When v_Al in ZnAlON (space group Pmc2₁) is calculated with HSE06, the transition level above valence band (-2/-3) is 3.00 eV and the transition level below conduction band (-2/-3) is 0.44 eV.
When Ba₃Cu₃Sc₃InO₁₂ (space group I222) is calculated with r²SCAN shifted to the HSE06 gap, the refractive index at long wavelengths is 2.02, the electronic permittivity is 4.10, the refractive index at 589 nm is 2.08, the birefringence at long wavelengths is 0.007, the birefringence at 589 nm is 0.004 and the Abbe number is 25.
We ran PBEsol on ZnHfSb (space group P4/nmm) and found that its formation energy is -0.4 eV per atom.
We ran PBEsol on LaCo (space group P6₃/mmc) (+1% equibiaxial strain in (0001), other strain components zero) (remark: doubtful) and found that its magnetic moment is 0.3 μB per atom.
When the (10-11) surface of Sc2BiSe (space group R-3m) (ending in half a plane of Se over Sc) is calculated with r2SCAN, the work function is 3.9 eV.
We ran r²SCAN+rVV10 on hcp thallium (10-11) on hexagonal strontium (10-10) and found that its work of separation is 1.26 J/m², its shortest distance across is 3.26 Å and its contact potential is 0.998 eV.
We ran r2SCAN on DyGa2 (space group P6/mmm) (remark: metallic, and in good metals electrons carry most of the heat) and found that its electronic thermal conductivity by Wiedemann Franz at 300 K is 25 W/(m K), its bulk over shear modulus is 1.32, its longitudinal sound speed is 4.56 km/s, its transverse sound speed is 2.80 km/s, its mean sound speed is 3.09 km/s, its Debye temperature is 336 K and its minimum lattice thermal conductivity is 0.75 W/(m K).
We ran r²SCAN with spin–orbit coupling on mobile holes (h⁺) in lanthanum copper oxyselenide (space group P4/nmm) and found that its Seebeck coefficient at 300 K (doping 1e+18 per cm³) is 513 μV/K, its Seebeck coefficient at 300 K (doping 1e+19 per cm³) is 320 μV/K, its Seebeck coefficient at 300 K (doping 1e+20 per cm³) is 162 μV/K and its Seebeck coefficient at 300 K (doping 1e+21 per cm³) is 59 μV/K.
When the Mössbauer signal from 121Sb nuclei in Cs₅PtSb₂ (space group R-3m) is calculated with r²SCAN+rVV10, the isomer shift against InSb (Sb) is 0.79 mm/s, the quadrupole coupling (Sb) is 2.99 mm/s, the field gradient Vzz (Sb) is -6.81 ×10²¹ V/m² and the field gradient's asymmetry (Sb) is 0.00.
When Sc₃Mg₃PdAu₂ (space group P-62m) is calculated with r2SCAN, the daylight through a 10 nm film is 33 %, the width of hyperbolic range is 0.00 eV and the mean interband ε2 from 800 to 2500 nm is 38.
When Ba6Sb2AsS (space group P21/c) is calculated with r²SCAN+rVV10, the states at Fermi level with spin-orbit coupling is 0.35 per eV per atom.
When ZrSnPt6 (space group Fm-3m) is calculated with r2SCAN, the longitudinal speed of sound in a polycrystal is 4.447 km/s, the transverse speed of sound in a polycrystal is 2.214 km/s and the elastic Debye temperature is 291.5 K.
When GeAsP (space group C2) is calculated with r²SCAN+rVV10 shifted to the HSE06 gap, the refractive index at long wavelengths is 3.03, the electronic permittivity is 9.18, the refractive index at 589 nm is 3.47, the birefringence at long wavelengths is 0.110, the birefringence at 589 nm is 0.316 and the onset of direct absorption at 1 per μm is 2.39 eV.
When wurtzite cadmium selenide (space group P6₃mc) is calculated with BEEF-vdW, the bulk modulus is 41 GPa. Measurements on CdSe (P63mc) find a bulk modulus of 53 GPa (wurtzite).
When AgCuAu₃Sn₃ (space group P3m1) ((10-10) biaxial strain, ε = +3%) is calculated with PBEsol, the density of states within about 0.2 eV of the Fermi level is 0.364 states/eV per atom and the mean in-plane stress, positive in tension is 1.829 GPa.
We ran r²SCAN+rVV10 on Ba3YbInS6 (space group R-3c) and found that its magnetic moment is 0.1 μB per atom.
When BiSc(BO3)2 (space group R-3) is calculated with r²SCAN shifted to the HSE06 gap, the refractive index at long wavelengths is 1.98, the electronic permittivity is 3.93, the refractive index at 589 nm is 2.03, the birefringence at long wavelengths is 0.072, the birefringence at 589 nm is 0.077 and the Abbe number is 32.
We ran r²SCAN shifted to the HSE06 gap on Pb2SnF8 (space group C2/m) and found that its refractive index at 589 nm (along b) is 1.64, its refractive index at 589 nm (perpendicular to the ab plane) is 1.67 and its refractive index at 589 nm (along a) is 1.67.
When P63/mmc Al5C3N(0001) on C2/c CaGa4O7(20-1) is calculated with r²SCAN+rVV10, the work of separation is 1.48 J/m², the shortest distance across is 1.83 Å and the interface dipole is -0.0667 eV.
We ran r2SCAN on Sc₆Ir₂In (space group Immm) and found that its mean Bader charge (Sc) is 1.28 e, its mean Bader charge (Ir) is -2.75 e and its mean Bader charge (In) is -2.20 e.
We ran PBEsol on Sc2InN3 (space group P-3m1) and found that its lowest optical phonon at the zone centre (negative if imaginary) is 119.3 cm⁻¹, its mean lattice thermal conductivity at 300 K is 12.71 W/(m K), its lattice thermal conductivity across the c axis at 300 K is 14.03 W/(m K), its lattice thermal conductivity along the c axis at 300 K is 10.06 W/(m K) and its mean lattice thermal conductivity at 300 K with a single isotope of each element is 12.72 W/(m K).
When a Sm₂Ir₂Cu(101) slab (space group Immm) is calculated with r2SCAN, the work function is 2.9 eV.
When SbBO₄ (space group I4₁/amd) is calculated with r2SCAN, the electron mass (in the ab plane) is 0.29 m_e and the electron mass (along c) is 0.36 m_e.
When NbSiP (space group P4/nmm) is calculated with r2SCAN (remark: metallic, and in good metals electrons carry most of the heat), the bulk over shear modulus is 1.84, the longitudinal sound speed is 7.37 km/s, the transverse sound speed is 4.14 km/s, the mean sound speed is 4.61 km/s, the Debye temperature is 554 K and the minimum lattice thermal conductivity is 1.4 W/(m K).
When Heusler MgNi₂In is calculated with revTPSS, the calculated band gap is 0.0 eV.
When HfZrVTe₆ (space group Cm) is calculated with HSE06, the magnetic moment is 0.2 μB per atom.
When Pd₈In₂Bi (space group C2/m) is calculated with r2SCAN, the absorption of a small sphere in water (400 to 700 nm) is 21 μm²/μm³ and the absorption of a small sphere in water (700 to 1350 nm) is 5.4 μm²/μm³.
When YSc₃Ru₆Ni₂ (space group R3m) is calculated with PET-OMat-S (machine-learned potential), the volume is 16 Å³ per atom.
We ran r2SCAN on an iron diboride(010) slab (space group Pnma) (top layer B, then Fe, from the bulk band edges) and found that its surface ionization energy is 5.6 eV.
We ran PBEsol on Ba₆Ni₅O₁₅ (space group R32) and found that its volume is 14 Å³ per atom.
We ran r2SCAN on Ba₆Co₂NiGe₃ (space group Cm) (remark: doubtful) and found that its formation energy is -0.3 eV per atom.
We ran r²SCAN+rVV10 on CoIn6Bi2 (space group P-62m) and found that its band centre from the Fermi level (filled shells, Bi 6s) is -10.75 eV, its electrons per atom (filled shells, Bi 6p) is 3.1 and its band centre from the Fermi level (filled shells, Bi 6p) is -2.94 eV.